Formula, Symmetry, Case, observed, Method, Atomic volume [Å³ per atom]
cubic Cu8Li15Sn6, Fm-3m, -, -, r2SCAN, 16
orthorhombic Cl6CrFe2, Pnnm, -, -, r2SCAN+U, 22
tetragonal Cl2FTi, P4_2/mmc, -, -, r2SCAN+U, 22
orthorhombic cesium manganate(VI), Pnma, -, volume 20.99 Å³/atom (diffraction), r2SCAN+U, 21
CaFe2Si2, I4/mmm, -, -, r2SCAN, 16
MgZrCu2, Fm-3m, -, -, r2SCAN, 16
Cs2SrBr2Cl2, I212121, -, -, r2SCAN+rVV10, 37
smithsonite (ZnCO3), R-3c, at 10 GPa, ZnCO3 (R-3c) at ambient pressure: volume 9.39 Å³/atom (diffraction), PBE, 9
cubic Ca3Mg, Pm-3m, -, -, r2SCAN+rVV10, 36
orthorhombic Bi3Rh, Pnma, -, -, r2SCAN+rVV10, 27
cubic hydridosilsesquioxane, I2_13, -, H2Si2O3 (R-3): volume 13.20 Å³/atom (diffraction), PBE, 23
B1 strontium monotelluride, -, -, -, rev-vdW-DF2, 37
orthorhombic Mg3O4Zn, Cmmm, biaxially strained by +2.4% in the (001) plane, -, MACE-MPA-0 (machine-learned potential), 10
rhombohedral O6Sr3Tm2, R3, -, -, r2SCAN, 16
tetragonal HgMg2Po4Zn, I-42m, -, -, r2SCAN+rVV10, 35
CuAl2, P-3m1, -, CuAl2 (I4/mcm): volume 14.96 Å³/atom (diffraction), PBEsol, 14
monoclinic Al3F13K4, C2/m, spin-restricted, -, r2SCAN+rVV10, 14
rhombohedral Cl6K3MgNa, R-3c, -, -, r2SCAN, 26
rhombohedral NaP3, R-3m, -, -, LDA, 28
RbLu2TaO6, P21, -, -, r2SCAN+rVV10, 13
NaCaP, F-43m, -, -, r2SCAN+rVV10, 25
cubic Al4MgO8Zn, F-43m, biaxially strained by +0.75% in the (111) plane, -, rigid-ion Morse (force field), 9
trigonal C2HfNTi2, P-3m1, -, -, r2SCAN, 11
orthorhombic FeGaLa2O6, Amm2, -, -, r2SCAN, 14
12R-BaFeO3, R-3m, -, "BaFeO3 (R3m): volume 13.08 Å³/atom (293 K, diffraction)", r2SCAN, 13
trigonal Ca2H2O, P-3m1, -, -, r2SCAN+rVV10, 13
triclinic Hg3IO, P-1, -, -, r2SCAN+rVV10, 29
monoclinic BaBrI3, P2_1, -, -, r2SCAN+rVV10, 43
trigonal yttrium oxytelluride, P-3m1, -, -, HSE06, 19
CsVF3, P63/mmc, -, -, PBE, 19
orthorhombic Cl4CsW, Cmcm, -, -, r2SCAN+U+rVV10, 32
wurtzite boron monophosphide, -, -, BP (F-43m): volume 11.77 Å³/atom (diffraction), rSCAN, 12